TiIr4Zn2In (space group P4/mmm, tetragonal)
functional: DFT (r2SCAN)
cell volume per atom: 14.6 Å3/atom

PbZrO3 (space group P21/m, monoclinic)
functional: AM05
cell volume per atom: 13.9 Å3/atom
observed: PbZrO3 (Pbam): volume = 14.25 Å³/atom (300 K, diffraction)

BiMnInTe4 (space group P3m1)
functional: r2SCAN+rVV10
cell volume per atom: 33.4 Å3/atom

TiRh3In2 (space group P4/mmm)
functional: DFT-PBEsol
cell volume per atom: 15.7 Å3/atom

Cs2Mg(SeO3)2 (space group R-3m, rhombohedral)
functional: DFT (r2SCAN)
cell volume per atom: 17.6 Å3/atom

La6In2C (space group Fm-3m, cubic)
functional: DFT (r2SCAN)
cell volume per atom: 30.8 Å3/atom

Hf3Mn8Al (space group P3m1, trigonal)
functional: DFT (r2SCAN)
cell volume per atom: 15.2 Å3/atom

Ca8Co (space group Fm-3m, cubic), +1.5% uniaxial strain parallel to [110]
functional: hybrid DFT (HSE06)
cell volume per atom: 39.3 Å3/atom

CsNa2TaSe4 (space group I-42m, tetragonal)
functional: hybrid DFT (HSE06)
cell volume per atom: 33.7 Å3/atom

NiHfF6 (space group Fm-3m, cubic)
functional: hybrid DFT (HSE06)
cell volume per atom: 16.1 Å3/atom

Pb2OFBr (space group Cmme, orthorhombic)
functional: MS1
cell volume per atom: 22.5 Å3/atom

Cs3Y2(NH2)9 (space group R-3c)
functional: DFT (r2SCAN)
cell volume per atom: 12.2 Å3/atom

CaPt5Si2 (space group Immm, orthorhombic)
functional: DFT (r2SCAN)
cell volume per atom: 16.6 Å3/atom

VCr7 (space group I4/mmm)
functional: DFT-PBEsol
cell volume per atom: 11.3 Å3/atom

Ba2PdS (space group Imma, orthorhombic)
functional: DFT-PBEsol
cell volume per atom: 32.2 Å3/atom

Pt2In (space group P63/mmc, hexagonal), at a pressure of 15 GPa
functional: r2SCAN+SOC
cell volume per atom: 15.8 Å3/atom

Sr2Au6Sn (space group Fm-3m, cubic)
functional: PET-MAD-S 1.6 (machine-learned potential)
cell volume per atom: 23.9 Å3/atom

CaTa3ON5 (space group Ama2, orthorhombic)
functional: hybrid DFT (HSE06)
cell volume per atom: 12.3 Å3/atom

LaLuAu2O6 (space group R32, rhombohedral)
functional: BEEF-vdW
cell volume per atom: 14.0 Å3/atom

AgCd2PuO6 (space group R3, rhombohedral)
functional: r2SCAN+U
cell volume per atom: 14.0 Å3/atom

Na2NiTiO4 (space group P2/m)
functional: DFT (r2SCAN)
cell volume per atom: 10.4 Å3/atom

RhAsS (space group P213)
functional: PET-MAD-S 1.6 (machine-learned potential)
cell volume per atom: 16.3 Å3/atom

YGe1−xCox (x = 0.25) (space group Cmcm, orthorhombic), random solid solution
functional: DFT (r2SCAN)
cell volume per atom: 22.5 Å3/atom

GaSiO2 (space group P21/c, monoclinic)
functional: DFT (r2SCAN)
cell volume per atom: 15.5 Å3/atom